* ThCd<sub>2</sub> (11-20) surface (No. 191), slab thickness = 7.5 Å: hybrid DFT (HSE06) work function 4.03 eV
* RbCu<sub>2</sub>SnF<sub>8</sub> (No. 2): r2SCAN+U states at Fermi level with spin-orbit coupling 0.28 per eV per atom
* Co<sub>5</sub>Si<sub>2</sub>B (No. 140): DFT (r2SCAN) net moment 0.65 μB/atom
* InGa<sub>4</sub>AlP<sub>6</sub> (No. 25): PET-MAD-S 1.6 (machine-learned potential) volume 21.1 Å³/atom
* BaB<sub>2</sub>Se<sub>4</sub> (No. 9): r2SCAN+rVV10 energy above hull 0.0 meV/atom, cohesive energy 4.53 eV/atom, density 4.67 g/cm³
* Sr<sub>3</sub>Cu<sub>2</sub>Sc<sub>2</sub>O<sub>5</sub>S<sub>2</sub> (No. 139): B3LYP calculated band gap 3.21 eV; vs experimental value: optical gap 3.1 eV (at an unstated temperature)
* La2Ga3Al5 (P-4m2): DFT (r2SCAN) nearest neighbours (Ga–Al) 2.53 Å, nearest neighbours (Ga–Ga) 2.61 Å, nearest neighbours (Al–Al) 2.64 Å, nearest neighbours (La–Al) 3.31 Å
* Sr<sub>6</sub>TeS<sub>4</sub>Se (No. 12): hybrid DFT (HSE06) lattice constant a 7.596 Å, lattice constant b 13.14 Å, lattice constant c 7.592 Å, density 4.008 g/cm³, mean distance to the nearest neighbour 3.013 Å, β of the conventional cell 109.8 °
* Ba<sub>3</sub>CrN<sub>3</sub> (No. 63): DFT (r2SCAN) field gradient Vzz (Cr) 10.0 ×10²¹ V/m², field gradient's asymmetry (Cr) 0.39, quadrupole coupling size (Cr) 36.4 MHz, highest NQR line (Cr) 18.7 MHz
* Rb2CrF5 (P4/mmm), +3% biaxial strain in the (001) plane: r2SCAN+rVV10 largest spin moment on one atom 2.529 μB
* La<sub>2</sub>SiO<sub>5</sub> (No. 15), temperature: 600 K: DFT (r2SCAN) cubic forces at classical thermal displacements percent of harmonic 20, four phonon percent of heat carrying phonons scattering 28, tunnelling percent of conductivity 49
* ZnSb2O6 (P42/mnm), Si on Sb's site: r2SCAN with HSE06 band edges unpaired electrons (charge 0) 1, unpaired electrons (charge -1) 0.00